Experimental results

composition & method & formation enthalpy [kJ/mol] \\
\hline
CoF2 (P42/mnm, powder, 298.15 K) & experiment & -673 \\
CrCl2 (Pnnm, 298 K) & experiment & -397 \\